Simulation summary

compound; space group; system; functional; result; lab value
hexagonal Zr₂Ni₁₂P₇; P6̄; neutral phosphorus vacancy, site 1e at 2/3 1/3 0, P-rich; DFT-r2SCAN; "defect formation energy without geometry optimisation 2.23 eV; change in total magnetic moment 0.0 μB"; -
SrAg2ZnGa; Imm2; -; DFT-r2SCAN; "unscreened intraband plasma energy 5.45 eV; smallest principal Drude plasma energy ħω_p 4.36 eV; lowest plasmon energy ħω_pl 10.07 eV; LSPR quality factor −ε′/ε″ (λ = 633 nm) 0.92; absorptance averaged over the solar spectrum in the opaque limit 27 %; luminous transmittance of a 10 nm thick film 30 %"; -
trigonal Ca₂PbCl₆; P3̄1m; -; TASK; calculated band gap 5.72 eV; -
monoclinic SrC; C2/m; -; r2SCAN+rVV10; "number of electrons in occupied 2p states per C atom 3.4; EF-referenced center of mass of the occupied C 2p partial DOS -4.60 eV"; -
orthorhombic IrTl₂BiO₈; Cmmm; -; SCAN+rVV10; E_f -0.80 eV/atom; -
monoclinic Pb₅Se₇; C2/m; -; HLE17; average DOS within approximately ±0.4 eV of the Fermi level 0.514 states/eV per atom; -
barringerite (Fe₂P); -; -; B3LYP; atomic volume 12.9 Å³/atom; volume = 11.46 Å³/atom (295 K, diffraction)
tetragonal FeGa₄Al; I4/mcm; (101) slab, top layer half a layer of Ga₂Al, then Ga; DFT-r2SCAN; isotropic part of the surface stress tensor (positive for tension) 0.6 N/m; -
Sr(001) on SnO2(100) (rutile structure); -; -; r2SCAN+rVV10; metal–substrate distance 0.82 Å; -
hexagonal SrInSn; P6₃mc; on the lattice of SrHgSn; DFT-PBEsol; calculated band gap 0.00 eV; -
tetragonal K₂ZnCl₂Br₂; I4/mmm; -; DFT-r2SCAN; "ρ 3.142 g/cm³; ⟨dNN⟩ 2.743 Å; cell parameter a 4.945 Å; cell length c 16.18 Å; mean bond length between the Zn site and its 6 nearest neighbours 2.512 Å"; -
tetragonal Ag₄AsSe₅; I4; -; DFT-r2SCAN; "L* (CIELAB colour) 65; color coordinate a* 2; color parameter b* -10; C* 10"; -